Computed values

ScCrO2(OH)2 (space group Cc) was studied in DFT (r2SCAN) (remark: the magnetic order is undecided), where its maximum on-site magnetic moment equals 2.41 μB, its magnetisation μ0M equals 0.51 T and its E(lowest non-FM order) − E(FM) equals 0.0 meV per magnetic atom.
tetragonal Mn-Pt-Zn compound MnPt₂Zn (space group P4/mmm, no. 123) was studied in DFT (r2SCAN), where its maximum on-site magnetic moment equals 4.07 μB, its magnetisation μ0M equals 0.00 T, its abs(P(EF)) equals 0.0 % and its E(lowest non-FM order) − E(FM) equals -40 meV per magnetic atom.
Within hybrid DFT (HSE06), CsFeO2 (space group Ima2) is found to have a maximum on-site magnetic moment of 3.71 μB, a magnetisation μ0M of 0.00 T and an E(lowest non-FM order) − E(FM) of -337 meV per magnetic atom. Experiment gives CsFeO2 (Pbca) an ordered moment of 3.9 μB (for Fe, neutron powder diffraction).
Within DFT (r2SCAN), monoclinic Fe₂Ca₂SbO₈ (space group C2, no. 5) is found to have a maximum on-site magnetic moment of 3.83 μB, a magnetisation μ0M of 0.00 T and an E(lowest non-FM order) − E(FM) of -48 meV per magnetic atom.
tetragonal Mn-Cd-Zn-Al compound Mn₄CdZn₂Al (space group I4/mmm, no. 139) was studied in DFT (r2SCAN) (remark: the magnetic order is undecided), where its maximum on-site magnetic moment equals 3.80 μB, its magnetisation μ0M equals 0.00 T, its abs(P(EF)) equals 0.0 % and its E(lowest non-FM order) − E(FM) equals -3 meV per magnetic atom.
cubic Gd-Pt-In compound GdPt₄In (space group F-43m, no. 216) was studied in DFT (r2SCAN) (remark: the magnetic order is undecided), where its maximum on-site magnetic moment equals 7.04 μB, its magnetisation μ0M equals 0.75 T, its abs(P(EF)) equals 7 % and its E(lowest non-FM order) − E(FM) equals 0.0 meV per magnetic atom.
Within r2SCAN+rVV10, trigonal Ni₂SbTe₂ (space group P-3m1, no. 164) is found to have a maximum on-site magnetic moment of 0.49 μB, a magnetisation μ0M of 0.00 T, an abs(P(EF)) of 0.0 % and an E(lowest non-FM order) − E(FM) of -8 meV per magnetic atom.
hexagonal CeRh₆Si₄ (cerium rhodium silicide) (space group P-6m2, no. 187) was studied in DFT (r2SCAN) (remark: the magnetic order is undecided), where its maximum on-site magnetic moment equals 0.30 μB, its magnetisation μ0M equals 0.00 T, its abs(P(EF)) equals 0.0 % and its E(lowest non-FM order) − E(FM) equals -1 meV per magnetic atom.